First-principles data

PET-OMAD-S (machine-learned potential) predicts that ZrN (P63/mmc) has a bulk modulus of 225 GPa. In experiments on ZrN (Fm-3m), the bulk modulus is 248 GPa.
vdW-DF-cx predicts that zinc-blende indium phosphide has a bulk modulus of 65 GPa. In the lab, it shows a bulk modulus of 71.1 GPa (zincblende, 300 K, derived from measured elastic constants, ultrasonic wave velocity).
r2SCAN, Reuss's bound at 300 K predicts that dolomite calcium magnesium carbonate has a bulk modulus of 89 GPa. Experimentally, it has a bulk modulus of 94.9 GPa (dolomite, ordered, single crystal, ultrasonic).
DFT (r2SCAN) gives ordered BeGe₀.₅Si₀.₅P₂ (I4̄) a bulk modulus of 95 GPa.
r2SCAN+rVV10 predicts that lanthanum yttrium scandium selenide (La₄Y₃ScSe₈) (R3̄m) has a bulk modulus of 81 GPa.
DFT (r2SCAN) predicts that sodium copper ruthenium oxide (NaCu₃Ru₄O₁₂) (Im3̄) has a bulk modulus of 237 GPa.
SCAN predicts that rhodium triarsenide (Im3̄) has a bulk modulus of 133 GPa. Experiment gives it a bulk modulus of 130 GPa (skutterudite).
AM05 gives cesium silver copper telluride (Cs₂AgCuTe₂) (P6̄m2) a bulk modulus of 30 GPa.
DFT (r2SCAN) gives Ba2Zn4In3Al (P-4m2) a bulk modulus of 48 GPa.
DFT (r2SCAN) predicts that D022 hafnium trialuminide has a bulk modulus of 114 GPa.
DFT (r2SCAN) predicts that FeCa₁₆Si₇O₃₂ (P1) has a bulk modulus of 108 GPa.
DFT (r2SCAN) gives the Y-Ta-Ir compound Y₂TaIr₃ (P6₃/mmc) a bulk modulus of 189 GPa.
DFT (r2SCAN) predicts that Ba₇ZrB₆O₁₈ (R3̄) has a bulk modulus of 58 GPa.
DFT (r2SCAN) predicts that holmium nickel germanide (HoNi₂Ge₂) (I4/mmm) has a bulk modulus of 133 GPa.
DFT-PBEsol predicts that the Ir-Rh-Co-Al compound IrRhCoAl₃ (P4mm) has a bulk modulus of 216 GPa.
DFT (r2SCAN) gives ordered In₄.₅Ga₀.₅Sn (Pmmm) a bulk modulus of 44 GPa.
DFT (r2SCAN) predicts that triiron boride (Cmcm) has a bulk modulus of 213 GPa.
DFT (r2SCAN) gives the Zr-Cu-Ga compound ZrCuGa₂ (Cmcm) a bulk modulus of 125 GPa.
r2SCAN+rVV10 gives C₁₈H₄₂O₂OsP₂ (P1̄) a bulk modulus of 12 GPa.
DFT (r2SCAN) predicts that NiCu5Al4 (R-3m) has a bulk modulus of 151 GPa.
r2SCAN+U gives calcium vanadium fluoride (CaVF₄) (I4₁md) a bulk modulus of 86 GPa.
r2SCAN+rVV10 predicts that Bi₃Y₆SbAs₂ (C2/m) has a bulk modulus of 68 GPa.
DFT (r2SCAN) predicts that the Hf-Fe-Co compound Hf₂Fe₃Co (R3̄m) has a bulk modulus of 162 GPa.
DFT (r2SCAN) gives the La-Pd-Pb compound LaPdPb (P6̄2m) a bulk modulus of 80 GPa.
DFT (r2SCAN) gives La2Zn7Ga (P-4m2) a bulk modulus of 76 GPa.
DFT (r2SCAN) predicts that the Ca-Y-Ir-Pd compound CaYIrPd (F4̄3m) has a bulk modulus of 98 GPa.
MS2 predicts that yttrium nickel borocarbide (I4/mmm) has a bulk modulus of 192 GPa. In experiments on YNi2B2C (I4/mmm), the bulk modulus is 200 GPa (298 K, compression under pressure).
DFT (r2SCAN) gives the Nb-Ga compound Nb₃Ga₂ (P4/mbm) a bulk modulus of 179 GPa.
hybrid DFT (HSE06) gives the Mo-Ru-Ni compound MoRuNi₂ (I4̄m2) a bulk modulus of 282 GPa.
DFT (r2SCAN) predicts that SiBCP (R3m) has a bulk modulus of 191 GPa.
DFT (r2SCAN) predicts that the Ti-Ta-Ir compound Ti₃Ta₃Ir₂ (R32) has a bulk modulus of 220 GPa.
HISS+SOC gives KCP (Cc) a bulk modulus of 7 GPa.